Compound, Space group, System, measured, Method, Remark, Result
CaHf2N3, Immm, -, -, r²SCAN, -, "free-carrier plasma energy without interband screening 3.06 eV; minimum principal-axis bare plasma energy ħω_p,min 2.52 eV; energy of the lowest-lying plasmon 13.10 eV; interband transition threshold 0.34 eV; solar absorptance of an opaque sample 69 %; light transmittance τv of a 10 nm layer 67 %"
Br3InMg, "Pnma, #62", -, -, r2SCAN+rVV10 and r2SCAN, -, electron Fröhlich coupling constant 4.33; electron-polaron binding energy Eb 79 meV; hole Fröhlich parameter αh 4.77; stabilisation energy of the hole polaron 87 meV; average energy of the polar longitudinal-optic modes 17 meV
AgCu6VMo5O24, P1, -, -, r²SCAN, -, energy above the convex hull 13 meV/atom; cohesive energy (E_coh) 5.06 eV/atom; ρ 4.53 g cm⁻³
Pt3Sr3Zn2, "Cmcm, #63", -, -, r²SCAN, -, N_4d(EF) of Sr in states/(eV·Sr atom) 0.36; N_5d(EF) of Pt in states/(eV·Pt atom) 0.15; N_3d(EF) of Zn in states/(eV·Zn atom) 0.007
zinc-blende gallium nitride, -, pressure: 4 GPa, GaN (F-43m) at ambient pressure: highest zone-centre phonon = 552 cm⁻¹, Tersoff (force field), without LO-TO splitting, ω_max(Γ) 809 cm-1
CuMgRu2Y4, "R-3m, #166", -, -, r²SCAN, -, volume 21.2 Å3/atom
Ag2Se4SnSr, "I222, #23", -, -, r2SCAN+rVV10, -, average phonon frequency ⟨ω⟩ 113 cm-1; equivalent Debye temperature for the first phonon frequency moment 216 K; width of the largest phonon bandgap 33 cm-1; ZPE 20.9 meV/atom; cv at 298 K 0.262 J/g·K
LiGeSbTe3, P3m1, -, -, r2SCAN+rVV10 shifted to the HSE06 gap, -, computed blueshift of the absorption onset from the bandgap 0.12 eV; direct absorption edge (α = 10 μm⁻¹) 1.28 eV; 589 nm absorption coefficient due to k-conserving transitions 97 per μm; ideal solar cell efficiency for a 0.5 μm thick absorber with direct absorption only 29.0 %
Ag2In4Ni2Bi3Sb, C2, -, -, GGA-PBEsol, -, volume 21.7 Å3/atom
CuAlSe0.5S1.5, "I-42d, #122", random alloy, -, HSE06, -, "energy gap to the conduction band edge at the zone-boundary point k = (0, 0, 1) 3.14 eV"
Bi10Mo3O24, "C2, #5", interstitial H, -, r2SCAN with HSE06 band edges, -, (+1/0) donor level above the valence band 2.72 eV; (+1/0) donor level below the conduction band 1.09 eV
CsLi2RbS2, "P4mm, #99", -, -, SevenNet-l3i5 (machine-learned potential), -, volume 25.7 Å3/atom
MnPdSe4Ti, "Cm, #8", -, -, r²SCAN, -, shortest Ti–Se bond length 2.42 Å; shortest Mn–Se bond length 2.56 Å; shortest Pd–Se bond length 2.57 Å
BaPt2Si2, "C2/c, #15", -, -, r²SCAN, -, computed energy band gap 0.00 eV
CuGa3Zn, "P-1, #2", -, -, r²SCAN, -, average interband dielectric loss factor ε″ over the 800–2500 nm band 15
Ir3Rh, "P4/mmm, #123", -, -, HSE06, -, computed energy band gap 0.00 eV
CaTiAs2, R-3m, -, -, r²SCAN, -, computed energy band gap 0.00 eV
Ba2CuSn2Zn, "P-6m2, #187", -, -, r²SCAN, "metallic, and in good metals electrons carry most of the heat", Wiedemann–Franz electronic thermal conductivity at 300 K 23 W/m·K; Pugh's ductility index (B/G) 1.70; longitudinal sound velocity vL 3.59 km s⁻¹; transverse speed of sound 2.06 km s⁻¹; Debye sound velocity vD 2.29 km s⁻¹; Debye temperature TD 217 K; lower limit of lattice thermal conductivity 0.43 W/m·K
CaCrRh2, "P4/mmm, #123", pressure: 6 GPa, -, PBEsol+SOC, -, density of electronic states g(E) within roughly 0.2 eV on either side of the Fermi level 0.791 states/eV per atom; maximum local spin moment 1.815 μB; largest absolute orbital contribution to an atom's magnetic moment 0.026 μB
cubic LiCl(100)/tetragonal AgGaS2(103) junction, -, -, -, r2SCAN+rVV10, -, separation work 0.209 J/m2; shortest interatomic distance across the interface 2.61 Å; interfacial dipole shift -0.435 eV
TiV2Ru, Immm, -, -, r²SCAN, -, maximum ρλ over the transport axes 15.7 ×10⁻¹⁶ Ω m²
Ru4Al3Si, P4/mmm, -, -, r²SCAN, "metallic, and in good metals electrons carry most of the heat", Pugh's ductility index (B/G) 1.88; longitudinal sound velocity vL 7.01 km s⁻¹; transverse speed of sound 3.91 km s⁻¹; Debye sound velocity vD 4.35 km s⁻¹; Debye temperature TD 551 K; lower limit of lattice thermal conductivity 1.5 W/m·K
Hf3N2O3, "Cmcm, #63", "Hf vacancy, Wyckoff position 4c at (0, 0.19, 0.25)", -, r2SCAN with HSE06 band edges, -, "zero-phonon line (ZPL) for hole capture at q = -1 2.50 eV; relaxation energy E_rel (hole capture, initial charge -1) 1.00 eV; ⟨ħω⟩ (h⁺ capture, initial q = -1) 95 meV; lower limit of the Huang-Rhys parameter for hole capture at q = -1 10.5; classical energy barrier for hole capture by multiphonon emission at charge -1 0.56 eV; luminescence band maximum for radiative capture of a hole by the defect with charge -1 1.50 eV"
AgCaLaSi3, "Fmmm, #69", -, -, r²SCAN, -, mean Bader effective charge QB of Ca 1.42 e; mean Bader effective charge QB of La 1.46 e; mean Bader effective charge QB of Ag -0.82 e; mean Bader effective charge QB of Si -0.69 e
AgGaSeTe, "I212121, #24", "(011) slab, outermost layer Se, subsurface Ga, from the bulk band edges", -, r2SCAN+rVV10, -, surface IP 5.49 eV
strontium yttrium oxide (SrY2O4), "Cmcm, #63", -, -, r²SCAN, -, vibrational Helmholtz free energy at 50 K 53 meV/atom; vibrational Helmholtz free energy at 100 K 52 meV/atom; vibrational Helmholtz free energy at 200 K 41 meV/atom; vibrational Helmholtz free energy at 298 K 22 meV/atom; vibrational Helmholtz free energy at 600 K -76 meV/atom; vibrational Helmholtz free energy at 1000 K -262 meV/atom
TlMo3O8, C2/m, -, -, r2SCAN+U, -, volume 18.3 Å3/atom
Br2FTi, "Immm, #71", -, -, HSE06, -, computed monolayer energy gap 2.62 eV
Mg5PtY, "Cmcm, #63", -, -, r²SCAN, -, density of electronic states g(E) within roughly 0.4 eV on either side of the Fermi level 0.449 states/eV per atom
CsScSe4, P4/nbm, -, -, r2SCAN+rVV10, -, electron density-of-states effective mass 2.5 m0; effective conduction band density of states (300 K) 9.7e+19 cm^-3; gap to the next-higher conduction band 0.26 eV; hole effective mass 0.44 m0; effective hole mass for density of states calculations 1.1 m0; Nv at 300 K 3.1e+19 cm^-3
Ge3O8Sn, "Pmmm, #47", -, -, PET-OMAD-S (machine-learned potential), without LO-TO splitting, ω_max(Γ) 830 cm-1
rhombohedral lanthanum ferrite, "R-3c, #167", (0001) plane strained biaxially by -1.2%, -, HSE06, doubtful, computed energy band gap 1.82 eV